Simulation summary

| formula | space group | case | functional | remark | result | experiment |
|---|---|---|---|---|---|---|
| Mg3 Sb2 | P-3m1, #164 | under -1.5% of biaxial strain in the (0001) plane | PBEsol | - | unit-cell edge length a 4.484 Å; unit cell dimension c 7.237 Å | unstrained Mg3 Sb2 (α, La2O3 type, P-3m1): a = 4.582, c = 7.243 Å |
| K2FeSbSe4 | C2/m | - | r2SCAN+rVV10 | - | computed Eg^dir 1.15 eV | - |
| Br6 Ni1 Rb2 | Fm-3m, #225 | - | HSE06 | - | computed bandgap 0.86 eV | - |
| O2 V1 | P6_122, #178 | - | r2SCAN+U | - | computed bandgap 0.00 eV | O2 V1 (monoclinic): band gap 0.7 eV (semiconducting phase below 68 C) |
| Mg2TiSiO6 | R-3 | - | HSE06 | - | electronic contribution to the dielectric constant 3.54; lowest zone-center optical phonon frequency 146 cm^-1; ω_max(Γ) with LO–TO splitting 905 cm^-1 | - |
| W2S3Se | Cm | sheet, 3 layers | optB88-vdW | - | cleaving energy 0.49 J/m2 | - |
| Ba4 Co1 O5 | Immm, #71 | - | r2SCAN | the magnetic order is undecided | largest atomic magnetic moment 1.42 Bohr magnetons; magnetization 0.10 T; magnitude of the spin polarization at the Fermi level 65 %; energy by which FM order is favored over the best competing order 0.0 meV per magnetic atom | - |
| Sn2Pt2S7Se | Cm | sheet, 2 layers | PBE+D3(BJ) | - | cleaving energy 0.38 J/m2 | - |
| Cu1 Pd2 Sb1 | P3m1, #156 | - | LDA | - | cell volume per atom 16.0 Å^3/atom | - |
| F11 K3 Si2 | Cmme, #67 | - | r2SCAN+rVV10 | - | computed Eg^dir 7.78 eV | - |
| rhombohedral perovskite KNbO3 | - | -0.5% uniaxial strain along [11-20] | PBE | - | static dielectric constant ε0 29.2 | unstrained KNbO3 (Amm2): static permittivity 700 (293 K, approximate value) |
| F2 O8 P3 Sc1 | P1, #1 | - | r2SCAN | - | ρ 2.57 g/cm^3; formation energy with respect to competing phases -8 meV per atom; cohesive energy per atom 5.53 eV per atom | - |
| NaCl-type CaS | - | at 1 GPa | PBEsol | - | Poisson's ratio (Hill) 0.229; longitudinal sound speed in the polycrystalline material 6.747 km/s; vt (polycrystal) 4.000 km/s; Debye temperature derived from elastic moduli 470.8 K | - |
| In2TeSe2 | Cm | - | r2SCAN+rVV10, averaged at 300 K | - | average hole effective mass 1.541 mₑ | - |
| As1 Ge1 Rh1 | Pmn2_1, #31 | - | r2SCAN | - | magnetic moment per atom 0.00 Bohr magnetons per atom | - |
| zinc-blende AgI | - | - | PBEsol | - | computed bandgap 1.20 eV | band gap 2.8 eV (zincblende) |
| Ge1 Si1 W1 | Fdd2, #43 | - | PBEsol | - | min. optical phonon freq. at Γ (imag. as negative) 127.7 cm^-1 | - |
| Al1 Cs1 Te2 | I-42d, #122 | - | a calculation of effective masses (r2SCAN on HSE06's structure, without spin-orbit coupling) | - | lowest hole effective mass in any crystal direction 1.11 mₑ; hole effective mass in the heaviest direction 2.40 mₑ; splitting between the top two valence bands at the VBM 0.26 eV; closest approach in energy of the next band to the lowest conduction band in the vicinity of the CBM 0.24 eV; smallest r²SCAN direct gap between the top two valence bands near the band edge 0.17 eV | - |
| Ca2NiN2 | I4/mmm | - | PBE | - | largest atomic magnetic moment 0.95 Bohr magnetons; magnetization 0.00 T; energy by which FM order is favored over the best competing order -80 meV per magnetic atom | - |
| C2 Si1 Ti1 | P-4m2, #115 | - | LDA | - | me* 0.49 mₑ | - |
| Cd3 Mn1 Te4 | Pmn2_1, #31 | - | HSE06 | - | cell volume per atom 34.5 Å^3/atom | - |
| Ni1 P2 Rb2 | Cmcm, #63 | - | r2SCAN | - | dω/dP of the highest-frequency Γ-point mode 5.09 cm⁻¹ per GPa; mode Grüneisen parameter of the highest-frequency zone-center phonon 0.24; pressure coefficient of the highest-frequency Raman mode 5.09 cm⁻¹ per GPa; min. mode Gruneisen parameter at Γ (wavenumbers over 50 cm⁻¹) 0.16; hydrostatic bulk modulus 24 GPa; frequency of the highest optical mode at q = 0 neglecting LO–TO splitting 503 cm^-1 | - |
| antifluorite Be2C | - | - | PBEsol | - | cell volume per atom 6.7 Å^3/atom | volume 6.77 Å³/atom (diffraction) |
| Ba3 Lu4 O9 | R3, #146 | - | r2SCAN, quasi-harmonic to first order | - | r2SCAN-calculated average linear thermal expansivity at T = 300 K 9.6 ppm/K; average linear thermal expansion coefficient from 300 to 1000 K calculated with r2SCAN 10.5 ppm/K; r2SCAN Grüneisen parameter γ at 300 K 1.55; thermal pressure coefficient αK_T at 300 K calculated with r²SCAN 3.39 MPa/K | - |
| Al | - | +1.5% biaxial strain in the (001) plane | r2SCAN | doubtful: the k-mesh, or the interpolation on it, may be too coarse | ab-plane electron-phonon resistivity at 300 K 2.300 uOhm cm; phonon-limited resistivity along the c axis at 300 K 2.323 uOhm cm; electron-phonon coupling strength λ 0.405; electron mean free path λ (300 K) 24.90 nm | unstrained Al (Fm-3m): resistivity 2.8 μΩ cm (bulk value), electron–phonon coupling constant 0.4 (approximate); unstrained Al (fcc, Fm-3m): resistivity 2.82 μΩ cm (293 K) |
| NaTiTaS4 | P2/m | wavelength: 633, thickness: 10 | PBEsol | - | CIE 1976 a,b chroma 24; α_sol (flat surface) 61 %; visible light transmission (VLT) at 10 nm film thickness 72 %; width of the photon-energy interval showing hyperbolic behaviour 0.47 eV; reflectance contrast between polarisations at 633 nm 24 points; average 400–700 nm optical absorption per particle volume for a small spherical nanoparticle in water 20.4 μm² per μm³ | - |
| Te3 Y2 | C2/m, #12 | - | HSE06 | - | computed bandgap 0.26 eV | - |
| VSiN2 | R-3m | - | r2SCAN | - | ρ 5.26 g/cm^3; formation energy with respect to competing phases 367 meV per atom; cohesive energy per atom 5.63 eV per atom | - |
| rock-salt ZnSe | - | - | HSE06+D3(BJ) | - | computed bandgap 0.00 eV | ZnSe (phase not stated): band gap 2.7 eV (300 K, direct; zincblende and wurtzite not distinguished) |
| rock-salt LaSe | - | - | r2SCAN | - | computed bandgap 0.00 eV | band gap 0 eV (NaCl type, a metal, no gap) |
| Cu2 Zn1 Zr1 | Fm-3m, #225 | - | PET-OMAD-S (machine-learned potential) | - | cell volume per atom 14.3 Å^3/atom | volume 14.75 Å³/atom (diffraction) |
| Au1 Ni4 Yb1 | F-43m, #216 | - | PBEsol | - | energy to promote an f electron to empty band states (Hubbard-I limit) 4.9 eV | - |